Calculated properties

Formula & Space group & System & Method & Remark & Result & experiment \\
\hline
Hg1 S1 & P4$_2$/mnm & - & PET-OMat-S (machine-learned potential) & - & formation energy -0.11 eV per atom & Hg1 S1 (phase not stated): formation enthalpy = -58.2 kJ/mol, or -0.302 eV/atom (298 K) \\
In2 Mg1 Se4 & R$\bar{3}$m & - & r²SCAN + spin-orbit coupling & The undoped crystal's own electrons and holes change the coefficient by 10 μV/K or more up to 10¹⁹ per cm³ at 900 K, and the second set's often at heavier doping and lower temperature too. Those values, of which some even have their sign reversed, hang on the gap, and on giving electrons and holes the same relaxation time. r2SCAN usually makes a gap too narrow. HSE06 gives these bands a gap of 1.17 eV & undoped Seebeck coefficient (600 K) -567 μV/K; undoped Seebeck coefficient (900 K) -380 μV/K & - \\
Mg3InBi & Cmcm & - & r²SCAN+rVV10 & - & absorption of a small sphere in water (400 to 700 nm) 11 μm²/μm³; absorption of a small sphere in water (700 to 1350 nm) 3.3 μm²/μm³ & - \\
Mg1 Pb4 S5 & Immm & - & PBEsol & - & transverse speed of sound in a polycrystal 2.082 km/s; elastic Debye temperature 239.1 K & - \\
Li1 S1 Se1 V1 & P6$_3$mc & - & r²SCAN shifted to the HSE06 gap & - & refractive index at long wavelengths 3.29; electronic permittivity 10.8; refractive index at 589 nm 2.86; birefringence at long wavelengths 0.929; birefringence at 589 nm 0.421; onset of direct absorption at 1 per μm 1.56 eV & - \\
Be1 Ge1 Li2 Se4 & I$\bar{4}$ & - & r2SCAN & - & density 3.95 g/cm³; energy above competing phases -14 meV/atom; cohesive energy 3.55 eV/atom & - \\
1T-HfSe2 & P-3m1 & -2.4% biaxial strain in the (0001) plane & rVV10 & doubtful: the gap is so narrow that the bands may be crossed or inverted & calculated band gap 0.14 eV & unstrained HfSe2 (P-3m1): band gap = 1.31 eV (20 K, transmittance and thermoreflectance) \\
GdFeO3-type BaZrS$_3$ & - & evaluated at temperature T = 300 K & r²SCAN+rVV10 & - & lattice thermal conductivity (a) 1.9 W/(m K); lattice thermal conductivity (b) 2.1 W/(m K); lattice thermal conductivity (c) 1.8 W/(m K) & thermal conductivity = 1.55 W/(m K) (295 K, time-domain thermoreflectance) \\
Cd2 Mg1 S3 & Cmc2$_1$ & - & HSE06 & - & complexity factor of the holes in HSE06 1.3; hole mass in HSE06, in the lightest direction 1.50 mₑ; hole mass in HSE06, in the heaviest direction 1.60 mₑ; least vertical distance from the holes' band to the next, near its edge, in HSE06 0.01 eV; assured complexity factor of the holes in HSE06 1.3; assured density-of-states mass of the holes in HSE06 1.87 mₑ & - \\
Mg2 Rh1 Sb1 & F$\bar{4}$3m & - & r2SCAN & - & net magnetic moment 0.00 μB per atom & - \\
Na2 Ra1 Se4 Sn1 & I$\bar{4}$2m & - & PBEsol & - & shear modulus (Hill average) 7.90 GPa; Young's modulus (Hill average) 21.63 GPa; elastic constant C11 54.61 GPa; elastic constant C12 19.91 GPa; elastic constant C13 16.02 GPa; elastic constant C33 39.51 GPa & - \\
amorphous Ge$_{12}$Te$_{88}$ & - & - & r²SCAN+rVV10 & a learned potential made the glass & density 5.619 g/cm³; Young's modulus 19.333 GPa; mean coordination 2.420; formation energy 0.101 eV/atom & - \\
Rh1 Ti2 V3 & R$\bar{3}$m & constrained to the Hf$_2$V$_3$Rh lattice & SevenNet-0 (machine-learned potential) & - & elastic constant C44 18.03 GPa; Poisson's ratio (Hill average) 0.409; longitudinal speed of sound in a polycrystal 4.909 km/s; transverse speed of sound in a polycrystal 1.928 km/s; elastic Debye temperature 255.4 K & - \\
Pt1 Ru1 Sb2 Zr2 & I$\bar{4}$2d & - & r2SCAN & - & electron mass (in the ab plane) 1.0 m_e; electron mass (along c) 2.1 m_e & - \\
Ca2 Cu5 Pd5 & Pmmm & - & r2SCAN & - & mean Bader charge (Ca) 1.43 e; mean Bader charge (Pd) -0.54 e; mean Bader charge (Cu) -0.03 e & - \\
La8AgSn2 & C2/m & - & r2SCAN & - & volume 33.4 Å³ per atom & - \\
C$_{10}$H$_{13}$NO$_3$ & P$\bar{1}$ & - & r²SCAN+rVV10 & - & mean Bader basin volume (C) 8.6 Å³; mean Bader basin volume (H) 6.3 Å³; mean Bader basin volume (O) 16.3 Å³; mean Bader basin volume (N) 13.0 Å³ & - \\
As1 Ir2 Si1 Sr1 & I4mm & - & r2SCAN & - & unscreened plasma energy of free electrons 3.55 eV; least unscreened plasma energy over polarisations 3.21 eV; lowest plasmon 15.89 eV; interband onset 0.33 eV; sunlight absorbed by an opaque piece 51 %; daylight through a 10 nm film 32 % & - \\
Cd1 Mg1 Te2 & Pmn2$_1$ & Li-for-Mg substitution & DD-RSH-CAM & further charges may be stable & transition level above valence band (+1/-1) 0.44 eV; transition level below conduction band (+1/-1) 2.47 eV & - \\
(10$\bar{1}$) 1T''-NbTe$_2$ surface & - & outermost layer Te, subsurface Nb & r²SCAN+rVV10 & - & surface energy 0.44 J/m² & - \\
Ga1 S1 & R$\bar{3}$m & vacancy on the Ga sublattice & r²SCAN+rVV10 with HSE06 band edges & further charges may be stable & emission width at 300 K (hole capture at charge -3) 0.37 eV & - \\
Mo1 P4 & C2/c & - & r2SCAN & - & colour CIELAB (L*) 72; colour CIELAB (a*) 1; colour CIELAB (b*) 2; colour CIELAB (C*) 3 & - \\
Ga1 La3 Mg1 Se7 & P6$_3$ & - & r²SCAN+rVV10 & - & field gradient Vzz (La) -8.20 ×10²¹ V/m²; field gradient's asymmetry (La) 0.92; quadrupole coupling size (La) 40.8 MHz; highest NQR line (La) 7.95 MHz; field gradient Vzz (Mg) -0.038 ×10²¹ V/m²; field gradient's asymmetry (Mg) 0.00 & - \\
CuInS$_2$(103)/Cs$_2$S(100) junction & - & - & r²SCAN+rVV10 & - & work of separation 0.79 J/m²; shortest distance across 2.44 Å; interface dipole 3.31 eV & - \\